Calculated properties

tetragonal Li2KPSe4 (I-42m, tetragonal) by r²SCAN+rVV10 -> hydrostatic pressure coefficient of the energy gap -92.2 meV/GPa, theoretical bandgap volume deformation potential αV 2.52 eV, theoretical volume deformation potential of the minimum direct band gap 2.52 eV, hydrostatic bulk modulus 27.3 GPa
rhombohedral RbScSe2O7 (R-3m, rhombohedral) by r²SCAN -> hydrostatic pressure coefficient of the energy gap 21.4 meV/GPa, theoretical bandgap volume deformation potential αV -0.45 eV, theoretical volume deformation potential of the minimum direct band gap -0.70 eV, hydrostatic bulk modulus 21.1 GPa
rhombohedral LiGdTe2 (lithium gadolinium telluride) (R-3m, rhombohedral) by r²SCAN+rVV10 -> hydrostatic pressure coefficient of the energy gap -117 meV/GPa, theoretical bandgap volume deformation potential αV 4.17 eV, theoretical volume deformation potential of the minimum direct band gap 2.04 eV, d ln M/d ln V 0.01, hydrostatic bulk modulus 35.6 GPa
Cu2Ga2TeSe3 (C2) by r²SCAN -> hydrostatic pressure coefficient of the energy gap 64.7 meV/GPa, theoretical bandgap volume deformation potential αV -4.21 eV, theoretical volume deformation potential of the minimum direct band gap -4.21 eV, hydrostatic bulk modulus 65.1 GPa
monoclinic Ba6Sb2PN (P2_1/c, monoclinic) by r²SCAN+rVV10 -> hydrostatic pressure coefficient of the energy gap -40.4 meV/GPa, theoretical bandgap volume deformation potential αV 1.38 eV, theoretical volume deformation potential of the minimum direct band gap 1.38 eV, hydrostatic bulk modulus 34.1 GPa
bromellite (BeO) by r²SCAN -> hydrostatic pressure coefficient of the energy gap 49.2 meV/GPa, theoretical bandgap volume deformation potential αV -11.1 eV, theoretical volume deformation potential of the minimum direct band gap -11.1 eV, hydrostatic bulk modulus 226 GPa; vs expt.: bulk modulus = 224.4 GPa
MgMn2O8 (P-3m1) by r²SCAN+rVV10 -> hydrostatic pressure coefficient of the energy gap -175 meV/GPa, theoretical bandgap volume deformation potential αV 1.84 eV, theoretical volume deformation potential of the minimum direct band gap 0.42 eV, hydrostatic bulk modulus 10.5 GPa
monoclinic CeBr3Cl (C2/m, monoclinic) by r²SCAN+rVV10 -> hydrostatic pressure coefficient of the energy gap -41.8 meV/GPa, theoretical bandgap volume deformation potential αV 0.55 eV, theoretical volume deformation potential of the minimum direct band gap 0.65 eV, hydrostatic bulk modulus 13.3 GPa